Simulation summary

Hg2SnGeSb3P in P1 by r²SCAN => volume 30.6 Å^3/atom
full-Heusler Ni2HfSn in Fm-3m by RPBE => longitudinal velocity of sound 4.33 km/s, v_T 2.04 km/s, Debye temp. 266 K; vs experiment: Debye temperature 280 K (calorimetric, low-temperature specific heat)
PaPuCl5 in P21/m by r²SCAN+rVV10 => onset of opposite-spin states below the top of the valence band 3.84 eV, conduction band edge splitting ΔE_c between spin channels 0.20 eV
Ba2Ga2Ge2As in C2/m by r²SCAN => centre of gravity of the occupied Ge 4s states with respect to the Fermi energy -8.83 eV, germanium 4p occupation number per atom 3.0, centre of gravity of the occupied Ge 4p states with respect to the Fermi energy -3.27 eV, arsenic 4s occupation number per atom 1.7, centre of gravity of the occupied As 4s states with respect to the Fermi energy -10.32 eV, arsenic 4p occupation number per atom 4.4